We ran PBEsol+DMFT on gamma′-Ni3Al and found that its largest lasting moment of a d shell in the paramagnet is 0.152 μB and its largest instantaneous moment of a d shell is 0.999 μB. When rhombohedral Cs2Ce(BO3)2 (space group R-3m, no. 166) is calculated with DFT (r2SCAN), the energy above hull is 27 meV/atom, the cohesive energy is 5.91 eV/atom and the density is 4.70 g/cm³. When orthorhombic SrCaSiO4 (space group Pnma, no. 62) is calculated with PBEsol, at the ground state's structure, the estimated depth of Ce³⁺'s 5d level below the conduction band is 0.31 eV. We ran DFT-PBEsol on monoclinic GaScIn2N4 (space group Cm, no. 8) and found that its lowest optical phonon at the zone centre (negative if imaginary) is 102.1 cm⁻¹. We ran r²SCAN with spin–orbit coupling on Na2CaMnF6 (space group R3) and found that its spin magnetisation is 0.42 T. When tetragonal Hf3Ni4Bi2Sb2 (space group I-42m, no. 121) is calculated with DFT (r2SCAN), the mean phonon frequency (Hf) is 127 cm-1, the mean phonon frequency (Ni) is 202 cm-1, the mean phonon frequency (Bi) is 105 cm-1 and the mean phonon frequency (Sb) is 149 cm-1. When hexagonal Nb4AuAlC2 (space group P-6m2, no. 187) is calculated with optB88-vdW, the density of states within about 0.2 eV of the Fermi level is 0.383 states/eV per atom. When tetragonal Ti4NiRh (space group P4/mmm, no. 123) is calculated with DFT (r2SCAN), the wavelength (dip in reflectance) is 420 nm and the reflectance (dip in reflectance) is 48 %. When Mg2RhIn3 (space group Pmma) is calculated with DFT (r2SCAN), the elastic constant (C11) is 111 GPa, the elastic constant (C12) is 42.5 GPa, the elastic constant (C13) is 41.4 GPa, the elastic constant (C22) is 59.9 GPa, the elastic constant (C23) is 68.6 GPa and the elastic constant (C33) is 116 GPa. We ran r²SCAN+rVV10 on monoclinic Ta2PtTe6 (space group C2/m, no. 12) and found that its states at the Fermi level per eV per atom of its element (Pt 5d) is 0.13, its states at the Fermi level per eV per atom of its element (Ta 5d) is 0.47, its states at the Fermi level per eV per atom of its element (Te 5s) is 0.005 and its states at the Fermi level per eV per atom of its element (Te 5p) is 0.13. We ran DFT-PBEsol on a neutral Ni interstitial in Cu2NiSiO5 (space group C2/m) (36-atom cell) (remark: doubtful: the moment doesn't fit the electron count, so bands are partly filled on this k-mesh) and found that its density of states within about 0.4 eV of the Fermi level is 0.352 states/eV per atom, its spin polarisation near the Fermi level is -5.33 %, its net spin moment of the cell is 9.773 μB and its largest spin moment on one atom is 1.548 μB. When monoclinic Ba3Al2S6 (space group C2/c, no. 15) (temp. 600 K) is calculated with r²SCAN+rVV10, the cubic forces at classical thermal displacements percent of harmonic is 27, the four phonon percent of heat carrying phonons scattering is 14 and the tunnelling percent of conductivity is 34. When Sr2InNbO6 (space group P21/c) (at 300 K) is calculated with DFT (r2SCAN), the frequency below which heat is carried (50%) is 63 cm-1 and the frequency below which heat is carried (90%) is 205 cm-1. We ran SCAN on MgY3S (space group Pm-3m) and found that its density of states within about 0.2 eV of the Fermi level is 0.678 states/eV per atom. We ran r²SCAN with spin–orbit coupling on hole transport in rhombohedral Sr4HfO6 (space group R-3c, no. 167) (remark: The holes are so heavy that they may hop rather than move in bands, which the calculation assumes) and found that its Seebeck coefficient at 300 K (doping 1e+18 per cm³) is 715 μV/K, its Seebeck coefficient at 300 K (doping 1e+19 per cm³) is 518 μV/K, its Seebeck coefficient at 300 K (doping 1e+20 per cm³) is 326 μV/K and its Seebeck coefficient at 300 K (doping 1e+21 per cm³) is 160 μV/K. We ran DFT (r2SCAN) on orthorhombic Mg2Ni2Sn (space group Immm, no. 71) and found that its elastic constant (C44) is 16.5 GPa, its elastic constant (C55) is 36.8 GPa and its elastic constant (C66) is 64.9 GPa. When rhombohedral NiPdPt2 (space group R-3m, no. 166) is calculated with DFT (r2SCAN), the volume is 14.3 Å³ per atom. We ran HISS on LaCoO3 (space group Imma) (remark: doubtful) and found that its calculated smallest direct gap is 3.690 eV. Experimentally, LaCoO3 (R-3c) has a band gap of 0.3 eV (at an unstated temperature, by optical conductivity). We ran r²SCAN+rVV10 with HSE06 band edges on S on N's site in C18H18Br2N2 (space group P21/c) (in equilibrium with the phases into which the crystal would decompose) (remark: Its formation energy is below zero at every Fermi level, so either the crystal takes up this defect in bulk, or a competing phase that would limit it isn't listed) and found that its formation energy with Fermi level at valence band top (charge +1) is -1.89 eV, its formation energy with Fermi level at valence band top (charge 0) is -0.51 eV and its formation energy with Fermi level at valence band top (charge -1) is 3.44 eV. We ran DFT (r2SCAN) on orthorhombic SrPt5Ge3 (space group Cmcm, no. 63) and found that its states at the Fermi level is 0.35 per eV per atom. We ran DFT (r2SCAN) on tetragonal Sc4CoRu (space group I422, no. 97) and found that its density is 4.90 g/cm³, its energy above competing phases is 68 meV/atom, its cohesive energy is 4.81 eV/atom and its states at Fermi level is 0.85 per eV per atom. When Sb on Te's site in InGeTe3 (space group R-3) (in the growth that favours it most) is calculated with r²SCAN+rVV10 with HSE06 band edges, the formation energy with Fermi level in mid gap is 0.85 eV. When orthorhombic ordered Zr0.75Ti0.25 (space group Cmcm, no. 63) is calculated with DFT (r2SCAN), the formation energy is 0.06 eV per atom. When conduction electrons in orthorhombic Pb3ZrTi2O9 (space group Pmm2, no. 25) is calculated with r²SCAN with spin–orbit coupling, the Seebeck coefficient at 300 K (doping 1e+18 per cm³) is -633 μV/K, the Seebeck coefficient at 300 K (doping 1e+19 per cm³) is -435 μV/K, the Seebeck coefficient at 300 K (doping 1e+20 per cm³) is -238 μV/K and the Seebeck coefficient at 300 K (doping 1e+21 per cm³) is -55 μV/K. We ran r²SCAN+rVV10 with HSE06 band edges on TaB (010) deposited on KAlF4 (001) (remark: this method failed a lab check: a barrier's change between two metals on one substrate) and found that its electron barrier is 6.11 eV and its hole barrier is 3.59 eV. When tetragonal SrZn2GaAl (space group I4mm, no. 107) is calculated with DFT (r2SCAN), the mean interband ε2 from 800 to 2500 nm is 19. When LiBr (100) on a Li3TaO4 (001) substrate is calculated with r²SCAN+rVV10 with HSE06 band edges, the valence offset (film less substrate) is 1.18 eV and the conduction offset (film less substrate) is 1.16 eV. We ran DFT (r2SCAN) on orthorhombic LaScGe2 (space group Pnma, no. 62) and found that its states at the Fermi level is 0.60 per eV per atom. When rhombohedral AuGeP (space group R3m, no. 160) is calculated with hybrid DFT (HSE06), the formation energy is -0.13 eV per atom. When tetragonal In2SeCl4 (space group I4/mmm, no. 139) is calculated with DFT (LDA), the volume is 26.9 Å³ per atom. We ran DFT (r2SCAN) on hexagonal Zr5Ge4 (space group P63/mcm, no. 193) and found that its interband ε2 (3 eV) is 15 and its interband ε2 (5 eV) is 13. We ran r²SCAN+U on orthorhombic BaEr2CoO5 (space group Pnma, no. 62) and found that its Neel temperature without 4f moments is 4.7 K, its mean field temperature without 4f moments is 7.0 K, its Curie Weiss temperature without 4f moments is -5.3 K, its magnon bandwidth is 1.5 meV, its fastest magnon speed is 0.92 km/s and its slowest magnon speed is 0.21 km/s.